Calculated properties

quaternary Heusler VFeCoSi / PBEsol+SOC / total magnetic moment per atom: 0.48 μ_B/atom [experiment: VFeCoSi (alloy, Fm-3m): saturation moment per atom = 0.525 μB (film, 10 K, saturation magnetisation)]